Computed values

CdScLaMg (F-43m, no. 216), under uniaxial strain of +2% in the [100] direction, other dimensions fixed; SevenNet-0 (machine-learned potential); minimum optical phonon frequency ω_min at the Γ point (imaginary modes negative): 69.83 cm⁻¹
PtMgO3 (Cmcm, no. 63); GAM; minimum optical phonon frequency ω_min at the Γ point (imaginary modes negative): 59.29 cm⁻¹
Cu3Mg2S4Te (R3m, no. 160), [0001] axis strained uniaxially by +3%; r2SCAN; minimum optical phonon frequency ω_min at the Γ point (imaginary modes negative): 21.06 cm⁻¹
AgGeNO (Pmmn, no. 59); r2SCAN; minimum optical phonon frequency ω_min at the Γ point (imaginary modes negative): 39.79 cm⁻¹
CaCu2SiAs (I4mm); PBEsol; minimum optical phonon frequency ω_min at the Γ point (imaginary modes negative): 77.37 cm⁻¹; phonon contribution to the basal-plane electrical resistivity at 300 K: 11.57 uOhm cm; phonon-limited resistivity along the c axis at 300 K: 14.17 uOhm cm; electron-phonon mass enhancement parameter λ: 0.219; electron mean free path at 300 K: 15.73 nm
Ca2CdTe3 (P-3m1), on the lattice of Ca2MgTe3; PBEsol; minimum optical phonon frequency ω_min at the Γ point (imaginary modes negative): 59.51 cm⁻¹; average electronic part of the relative permittivity: 8.647; long-wavelength refractive index n∞ averaged over polarisation directions: 2.941
CuIrZr (Cmcm, no. 63), at 15 GPa; r2SCAN; minimum optical phonon frequency ω_min at the Γ point (imaginary modes negative): 98.06 cm⁻¹
ZnAu3 (P4/mmm, no. 123); PBEsol; minimum optical phonon frequency ω_min at the Γ point (imaginary modes negative): 65.05 cm⁻¹; phonon contribution to the basal-plane electrical resistivity at 300 K: 6.016 uOhm cm; phonon-limited resistivity along the c axis at 300 K: 6.566 uOhm cm; electron-phonon mass enhancement parameter λ: 0.359; electron mean free path at 300 K: 14.98 nm
Zr3TaC2N2 (R-3m), +3% biaxial strain in the (0001) plane; PET-OMat-S (machine-learned potential); minimum optical phonon frequency ω_min at the Γ point (imaginary modes negative): 100.0 cm⁻¹
molybdenum diphosphide (C2/m, no. 12), biaxial ε∥ = +3%, (001) plane; PBEsol; minimum optical phonon frequency ω_min at the Γ point (imaginary modes negative): 168.4 cm⁻¹
Yb2BiTe (R-3m); HSE06; minimum optical phonon frequency ω_min at the Γ point (imaginary modes negative): 65.74 cm⁻¹
Ge3Sn6C (R3m), at 1.5 GPa; PET-OMAD-S (machine-learned potential); minimum optical phonon frequency ω_min at the Γ point (imaginary modes negative): 24.33 cm⁻¹
GaHg2AgSe4 (I-42m, no. 121); PBEsol; minimum optical phonon frequency ω_min at the Γ point (imaginary modes negative): 21.84 cm⁻¹
Ta3CoNi2Si3 (P3m1); MACE-MPA-0 (machine-learned potential); minimum optical phonon frequency ω_min at the Γ point (imaginary modes negative): 62.52 cm⁻¹
Y2TeSeF2 (C2/m, no. 12), biaxial ε∥ = -0.5%, (010) plane; PBEsol; minimum optical phonon frequency ω_min at the Γ point (imaginary modes negative): 30.15 cm⁻¹
rhombohedral barium bismuthate, [1-100], [0001] shear strain component = +2.25%; r2SCAN (remark: doubtful: the cells may differ in a second way, such as a distortion that only some of them made, so their differences needn't come from the stated change); minimum optical phonon frequency ω_min at the Γ point (imaginary modes negative): 41.00 cm⁻¹
Cu3Ru3W2 (Amm2, no. 38); PET-OMAD-S (machine-learned potential); minimum optical phonon frequency ω_min at the Γ point (imaginary modes negative): 108.0 cm⁻¹
AlGaCu2Se4 (I-42m, no. 121); vdW-DF-cx; minimum optical phonon frequency ω_min at the Γ point (imaginary modes negative): 44.55 cm⁻¹
SrRuGe3 (I4mm); PBEsol; minimum optical phonon frequency ω_min at the Γ point (imaginary modes negative): 102.9 cm⁻¹; phonon contribution to the basal-plane electrical resistivity at 300 K: 43.62 uOhm cm; phonon-limited resistivity along the c axis at 300 K: 50.01 uOhm cm; electron-phonon mass enhancement parameter λ: 0.624; electron mean free path at 300 K: 4.011 nm
matlockite-type BaFBr (P4/nmm, no. 129); PBEsol; minimum optical phonon frequency ω_min at the Γ point (imaginary modes negative): 73.28 cm⁻¹; average electronic part of the relative permittivity: 3.360; long-wavelength refractive index n∞ averaged over polarisation directions: 1.833; optical anisotropy Δn (ne − no): -0.024 [experiment: refractive index = 1.724 (powder, at 589 nm, along c, grain immersion in white light)]
HfZrSi2 (Amm2); PBEsol; minimum optical phonon frequency ω_min at the Γ point (imaginary modes negative): 140.9 cm⁻¹; electron-phonon mass enhancement parameter λ: 0.156; electron mean free path at 300 K: 20.71 nm
NiIrZrCd (F-43m, no. 216); HSE06; minimum optical phonon frequency ω_min at the Γ point (imaginary modes negative): 123.5 cm⁻¹
LuHBr2 (P63/mmc, no. 194); rVV10; minimum optical phonon frequency ω_min at the Γ point (imaginary modes negative): 16.75 cm⁻¹
PbGe6Si (P3m1, no. 156); PET-MAD-S 1.6 (machine-learned potential) (remark: metallic, and in good metals electrons carry most of the heat; the lattice part leaves out scattering by electrons, so may be too high); minimum optical phonon frequency ω_min at the Γ point (imaginary modes negative): 32.77 cm⁻¹; Tr(κL)/3 at 300 K: 13.08 W/mK; 300 K lattice thermal conductivity (LTC) transverse to the c axis: 16.61 W/mK; lattice thermal conductivity in the c direction at 300 K: 6.013 W/mK; average κL at 300 K (isotopically pure): 14.24 W/mK
chalcopyrite lithium indium telluride, biaxial ε∥ = +0.8%, (110) plane; r2SCAN; minimum optical phonon frequency ω_min at the Γ point (imaginary modes negative): 46.17 cm⁻¹; average electronic part of the relative permittivity: 6.385; long-wavelength refractive index n∞ averaged over polarisation directions: 2.527
RuMoNb2 (Fm-3m, no. 225); r2SCAN; minimum optical phonon frequency ω_min at the Γ point (imaginary modes negative): 192.7 cm⁻¹
Al6Cu2RhPt3 (I4mm, no. 107); r2SCAN; minimum optical phonon frequency ω_min at the Γ point (imaginary modes negative): 53.30 cm⁻¹
TiMoSSe3 (P3m1), +1.6% biaxial strain in the (0001) plane, other dimensions held; rVV10; minimum optical phonon frequency ω_min at the Γ point (imaginary modes negative): 21.36 cm⁻¹
Zn2SiGeSe6 (R3), +1.5% uniaxial strain along [0001]; r2SCAN+D3(BJ); minimum optical phonon frequency ω_min at the Γ point (imaginary modes negative): 63.70 cm⁻¹
lithium indium sulfide (P3m1, no. 156); AM05; minimum optical phonon frequency ω_min at the Γ point (imaginary modes negative): 108.6 cm⁻¹
Co2MnMg (P4/mmm, no. 123), biaxial ε∥ = -2.25%, (001) plane; HSE03 (remark: doubtful: it relaxed to a cell whose proportions differ from the given one's by over 8%); minimum optical phonon frequency ω_min at the Γ point (imaginary modes negative): 126.6 cm⁻¹
lead metaniobate (C2/m, no. 12), ε_biax = +3% in the (001) plane, all other strains zero; MACE-MPA-0 (machine-learned potential); minimum optical phonon frequency ω_min at the Γ point (imaginary modes negative): 40.15 cm⁻¹